{"compound": "RbFe2Te3", "space_group": "Cmcm", "method": "r2SCAN+rVV10 shifted to the HSE06 gap", "refractive index at 589 nm (along a)": 3.84, "refractive index at 589 nm (along b)": 3.41, "refractive index at 589 nm (along c)": 3.54}
{"compound": "BiMg₂ScO₆", "space_group": "R3, No. 146", "method": "r²SCAN", "elastic constant (C11) [GPa]": 277, "elastic constant (C12) [GPa]": 111, "elastic constant (C13) [GPa]": 91.2, "elastic constant (C33) [GPa]": 243, "elastic constant (C44) [GPa]": 89.4, "elastic constant (C14) [GPa]": 2.7}
{"compound": "Cd₂HgS₂Te", "space_group": "Imm2, No. 44", "system": "biaxially strained by +1.5% in the (010) plane", "method": "HSE", "lowest optical phonon at the zone centre (negative if imaginary) [cm⁻¹]": 33.01}
{"compound": "NaLi₂AgS₂", "space_group": "Ibam, No. 72", "method": "r²SCAN", "mean Bader basin volume (Na) [Å³]": 9.4, "mean Bader basin volume (Li) [Å³]": 3.7, "mean Bader basin volume (Ag) [Å³]": 25.8, "mean Bader basin volume (S) [Å³]": 35.5}
{"compound": "YAu₄Si₂", "space_group": "Cmmm, No. 65", "method": "r²SCAN", "formation energy [eV/atom]": -0.47}
{"compound": "Sc6MnIn2", "space_group": "P-62m", "method": "r²SCAN", "wavelength (dip in reflectance) [nm]": 540, "reflectance (dip in reflectance) [%]": 41}
{"compound": "GaAlSb₂", "space_group": "P4̄m2, No. 115", "method": "r²SCAN", "Frohlich mass (hole) [m_e]": 0.35, "Frohlich mass (electron) [m_e]": 0.14}
{"compound": "cubic antiperovskite PdCu₃N", "method": "r²SCAN", "mean Bader basin volume (Pd) [Å³]": 17.4, "mean Bader basin volume (Cu) [Å³]": 10.3, "mean Bader basin volume (N) [Å³]": 8.5}
{"compound": "stannite Cu₂CdGeS₄", "method": "r²SCAN", "remark": "signs depend on the cell's orientation", "piezoelectric stress coefficient (e14) [C/m²]": -0.27, "piezoelectric stress coefficient (e36) [C/m²]": -0.15}
{"compound": "γ-HAlO₂", "space_group": "Cmc2₁, No. 36", "method": "DFT-LDA", "remark": "doubtful: it includes the strain energy of another functional's geometry", "formation energy [eV/atom]": -2.64, "experiment": "formation enthalpy = -996.1 kJ/mol, or -2.581 eV/atom (calorimetry)"}
{"compound": "orthorhombic Si₂N₂O(100) on tetragonal Bi₂MgO₆(101)", "method": "r2SCAN+rVV10 with HSE06 band edges", "valence offset (film less substrate) [eV]": 0.23, "conduction offset (film less substrate) [eV]": 5.81}
{"compound": "CoCu3Al3", "space_group": "R3m", "method": "GGA-PBEsol", "magnetic moment [μB/atom]": 0.10}
{"compound": "BaSO4", "space_group": "Pnma", "system": "K on Ba's site", "method": "r2SCAN with HSE06 band edges", "remark": "further charges may be stable", "transition level above valence band (0/-1) [eV]": 1.54, "transition level below conduction band (0/-1) [eV]": 6.58}
{"compound": "Ni4ZnSi", "space_group": "C2/m", "method": "r²SCAN", "formation energy [eV/atom]": -0.28}
{"compound": "BiMnBr5", "space_group": "C2/c", "method": "HSE", "calculated least direct gap [eV]": 2.63, "calculated band gap with spin-orbit coupling [eV]": 1.98}
{"compound": "Ir₂Pt", "space_group": "P3̄m1, No. 164", "method": "PET-OMat-S (machine-learned potential)", "volume [Å³/atom]": 14.9}
{"compound": "hexagonal Mg(0001) deposited on rhombohedral RbLuO₂(101̄4)", "method": "r2SCAN+rVV10", "shortest distance across [Å]": 1.98, "interface dipole [eV]": 2.64}
{"compound": "Sr₂PdZn₃Ga₄", "space_group": "P4̄m2, No. 115", "method": "r²SCAN", "formation energy [eV/atom]": -0.47}
{"compound": "BeZn₃Se₄", "space_group": "R3m, No. 160", "method": "r²SCAN", "formation energy [eV/atom]": -0.84}
{"compound": "Sr2PdSn2", "space_group": "C2/m", "method": "r²SCAN", "electrons per atom (filled shells, Pd 4d)": 9.5, "band centre from the Fermi level (filled shells, Pd 4d) [eV]": -2.83, "electrons per atom (filled shells, Sn 5s)": 1.6, "band centre from the Fermi level (filled shells, Sn 5s) [eV]": -7.09, "electrons per atom (filled shells, Sn 5p)": 3.4, "band centre from the Fermi level (filled shells, Sn 5p) [eV]": -1.79}
{"compound": "SrAuSn4", "space_group": "Cmcm", "method": "r²SCAN", "mean Bader basin volume (Sr) [Å³]": 20.5, "mean Bader basin volume (Au) [Å³]": 26.1, "mean Bader basin volume (Sn) [Å³]": 29.9}
{"compound": "V₃O₇", "space_group": "I4/mmm, No. 139", "method": "HSE", "calculated gap of one spin [eV]": 3.18}
{"compound": "Mg₂Sc₂Rh₃", "space_group": "R3̄m, No. 166", "method": "PET-MAD-S 1.6 (machine-learned potential)", "lowest optical phonon at the zone centre (negative if imaginary) [cm⁻¹]": 94.59}
{"compound": "La₃V₂N₆", "space_group": "I4/mmm, No. 139", "method": "r²SCAN", "unscreened plasma energy of free electrons [eV]": 2.59, "least unscreened plasma energy over polarisations [eV]": 0.69, "lowest plasmon [eV]": 0.95, "width of clear window above plasmon [eV]": 0.00, "sunlight absorbed by an opaque piece [%]": 65, "daylight through a 10 nm film [%]": 44}
{"compound": "Rh₆Ge₂Si", "space_group": "P6̄2m, No. 189", "method": "r²SCAN", "field gradient Vzz (Ge) [×10²¹ V/m²]": 7.34, "field gradient's asymmetry (Ge)": 0.00, "quadrupole coupling size (Ge) [MHz]": 34.8, "highest NQR line (Ge) [MHz]": 5.80, "field gradient Vzz (Si) [×10²¹ V/m²]": -1.17, "field gradient's asymmetry (Si)": 0.00}
{"compound": "SrAg₂Al₂", "space_group": "P4/nmm, No. 129", "method": "GGA-PBEsol", "remark": "doubtful", "density of states within about 0.2 eV of the Fermi level [states/eV per atom]": 0.511}
{"compound": "Mg₂Co₅GaB₂", "space_group": "P4/mbm, No. 127", "method": "r²SCAN", "interband ε2 (3 eV)": 10, "interband ε2 (5 eV)": 8.0}
{"compound": "UNiRuPt", "space_group": "Pmmm, No. 47", "method": "r²SCAN", "electrons per atom (filled shells, U 6d)": 3.2, "band centre from the Fermi level (filled shells, U 6d) [eV]": -3.78, "electrons per atom (filled shells, U 5f)": 2.8, "band centre from the Fermi level (filled shells, U 5f) [eV]": -1.84, "electrons per atom (filled shells, Ni 3d)": 8.8, "band centre from the Fermi level (filled shells, Ni 3d) [eV]": -1.88}
{"compound": "RhPdSn", "space_group": "Pnma, No. 62", "system": "(101)-oriented surface", "method": "r²SCAN", "surface energy [J/m2]": 1.37}
{"compound": "Rb4Fe3F12", "space_group": "C2/m", "method": "r2SCAN+U", "electrons per atom (filled shells, Rb 4p)": 6.0, "band centre from the valence band top (filled shells, Rb 4p) [eV]": -9.41, "electrons per atom (filled shells, Fe 3d)": 5.7, "band centre from the valence band top (filled shells, Fe 3d) [eV]": -5.77, "electrons per atom (filled shells, F 2p)": 5.7, "band centre from the valence band top (filled shells, F 2p) [eV]": -4.22}
{"compound": "Nb₃VAs₄Te₄", "space_group": "C2, No. 5", "system": "under an applied pressure of 2 GPa", "method": "GGA-PBEsol", "volume [Å³/atom]": 19.7}
{"compound": "double perovskite Sr₂CoNbO₆", "space_group": "Fm3̄m, No. 225", "system": "(311)-oriented surface, without spin polarization", "method": "r²SCAN", "surface energy [J/m2]": 1.51}